Computed values

* cubic MnRhPt6 (space group Fm-3m, No. 225): DFT (r2SCAN) B_0 250 GPa
* monoclinic Sb5O7F (space group C2/m, No. 12): r²SCAN+rVV10 5s-projected electron count per Sb site in the occupied bands 1.6, barycentre of the filled part of the Sb 5s band referenced to the valence band edge E_v -6.18 eV, 5p-projected electron count per Sb site in the occupied bands 1.5, barycentre of the filled part of the Sb 5p band referenced to the valence band edge E_v -3.54 eV, 2p-projected electron count per O site in the occupied bands 5.0, barycentre of the filled part of the O 2p band referenced to the valence band edge E_v -3.31 eV
* rhombohedral Zn2GaAl3O8 (space group R-3m, No. 166), (0001) biaxial strain, ε = +1.2%: PET-MAD-S 1.6 (machine-learned potential) mean phonon thermal conductivity κ_ph at a temperature of 300 K 20.13 W/(m·K), lattice thermal conductivity perpendicular to the c axis at room temperature 18.86 W/(m·K), lattice contribution to the c-axis thermal conductivity at room temperature 22.68 W/(m·K), isotropic average of the lattice thermal conductivity tensor at room temperature in the absence of isotopic disorder 20.67 W/(m·K)
* triclinic Li2CaMgBr5Cl (space group P1, No. 1): r²SCAN+D3(BJ) theoretical energy band gap 5.32 eV
* monoclinic Mn2WO5 (space group C2/m, No. 12): r²SCAN+U magnetization M 0.00 Bohr magnetons per atom
* cubic BaSnO3 (space group Pm-3m, No. 221), antisite tin on the barium sublattice: r²SCAN with HSE06 band edges (remark: further charges may be stable) trap level E_t − E_v (2+/0) 1.49 eV, trap depth E_c − E_t (2+/0) 1.02 eV
* trigonal NbO2F (space group P3121, No. 152): r²SCAN+rVV10 B_0 104 GPa [measured: NbO2F (alloy, Pm-3m): bulk modulus 24.8 GPa (synchrotron X-ray diffraction in a diamond anvil cell)]
* rhombohedral Na3PuBr6 (space group R3, No. 146): r²SCAN+U convex hull distance ΔE_hull 6 meV/atom, density 4.14 g/cm3
* Mg2Pt2Zn3 (space group C2/m): DFT (r2SCAN) single-crystal elastic constant C46 -11.2 GPa
* Sr4Ag3Al (space group Pmm2): DFT (r2SCAN) ρ × λ (worst axis) 35.7 ×10⁻¹⁶ Ω m²
* Hg3In4I4 (space group P-1): r²SCAN+rVV10 Bader volume averaged over Hg sites 33.1 Å^3, Bader volume averaged over In sites 26.4 Å^3, Bader volume averaged over I sites 42.4 Å^3
* barytocalcite BaCa(CO3)2, conduction electrons: r²SCAN+SOC thermopower at room temperature for a doping level of 1e+18 cm⁻³ -597 μV/K, thermopower at room temperature for a doping level of 1e+19 cm⁻³ -400 μV/K, thermopower at room temperature for a doping level of 1e+20 cm⁻³ -215 μV/K, thermopower at room temperature for a doping level of 1e+21 cm⁻³ -78 μV/K
* NASICON-type SrMo2(PO4)3, (01-12)-oriented surface, terminated by half a plane of Sr, with O beneath: DFT (r2SCAN) surface energy σ 0.95 J m-2
* orthorhombic MgCoCrS4 (space group Imma, No. 74): r²SCAN+SOC anisotropy constant K 0.067 MJ/m³, MCA energy 0.052 meV per magnetic atom
* trigonal Cu2TiF6 (space group P-31m, No. 162): hybrid DFT (HSE06) mean atomic volume 12.4 Å³ per atom
* Y4Ru3Ag (space group P4/mmm): DFT (r2SCAN) unscreened Drude plasma frequency ħω_p 4.77 eV, minimum unscreened plasma energy over polarizations 4.32 eV, lowest plasmon energy 11.60 eV, negative of the ratio of the real to the imaginary part of the permittivity at 633 nm 0.07, opaque-surface solar absorptance α_sol 41 %, luminous transmittance of a 10 nm thick film 33 %